Electron affinity
- potassium: 48 kJ/mol
- calcium: 2.4 kJ/mol
- scandium: 17 kJ/mol
- titanium: 7.3 kJ/mol